Computed values

| formula | symmetry | system | functional | magnetic moment per atom [μB/atom] | experimental value |
|---|---|---|---|---|---|
| Ge2O6Sn | P-31m, No. 162 | - | HSE06 | 0.00 | - |
| Co3FeSi2 | Cm, No. 8 | 53% unlike-species pairs, Cm ordering | PBEsol | 0.57 | - |
| Cl9Cs3Ti2 | P6_3/mmc, No. 194 | - | r2SCAN+U+rVV10 | 0.00 | - |
| Fe2O5Ti | Pc, No. 7 | - | r2SCAN+U | 0.00 | - |
| Cu5Pd3 | Cmmm, No. 65 | - | r2SCAN | 0.00 | - |
| Ba2CaCu2O6Zn | P4/mmm, No. 123 | - | r2SCAN+U | 0.00 | - |
| Ni2PtGa | P4/mmm | - | r2SCAN | 0.24 | - |
| CuLi2NpS4 | P2/m, No. 10 | - | r2SCAN | 0.00 | - |
| Ac3MnSi5 | Fdd2, No. 43 | - | r2SCAN | 0.42 | - |
| SiSnSr4 | R-3m, No. 166 | - | HSE06 | 0.00 | - |
| Al2CeGe2 | P-3m1, No. 164 | (10-11) face, 9.7 Å thick film | LDA | 0.17 | - |
| CdZnSe2 | I-42d | - | r2SCAN+rVV10 | 0.00 | - |
| Rb2MgSnTe4 | I-42m | - | r2SCAN+rVV10 | 0.00 | - |
| O4Sc2Y | Pm, No. 6 | - | r2SCAN | 0.02 | - |
| hcp Co | P6_3/mmc, No. 194 | - | r2SCAN+D3 | 1.74 | saturation moment per atom 1.72 μB (single crystal, Magnetization curves down to 2.4 K) |
| F4FeLi2 | P2_1/c, No. 14 | - | r2SCAN+U | 0.00 | - |
| SrLaFeVO6 | P1 | - | r2SCAN+U | 0.00 | - |
| Ba3(BO3)As | P63/mmc | - | r2SCAN | 0.00 | - |
| CaPr2S3 | P-3m1, No. 164 | - | r2SCAN | 0.88 | - |
| Cr4GaNiSe8 | F-43m, No. 216 | - | r2SCAN | 0.00 | - |
| CuMo14O77V13 | R3, No. 146 | - | r2SCAN+rVV10 | 0.00 | - |
| BaK4Np3O12 | Im-3m, No. 229 | - | r2SCAN+U | 0.00 | - |
| LaMoO6Sb | Pnna, No. 52 | - | r2SCAN | 0.00 | - |
| VSe2Br2 | P-1 | - | r2SCAN+rVV10 | 0.00 | - |
| CoMn | Pm-3m, No. 221 | +1.5% [001] uniaxial strain | LDA | 1.95 | - |
| Au5Ca4Ge3 | Cm, No. 8 | - | r2SCAN | 0.00 | - |
| NaO6PaSrZr | Pc, No. 7 | - | r2SCAN | 0.00 | - |
| Cr4FeNb5 | P4/mmm, No. 123 | (110) face, 4.3 Å thick film | HSE03 | 0.93 | - |
| NiPt3Zn | C2/m | - | r2SCAN | 0.23 | - |
| O9TlV3 | C2/c, No. 15 | - | r2SCAN | 0.00 | - |
| MnNi2Pt3 | Cmmm, No. 65 | - | r2SCAN | 0.40 | - |
| MgTe2Zn | P3m1, No. 156 | - | optB86b-vdW | 0.00 | - |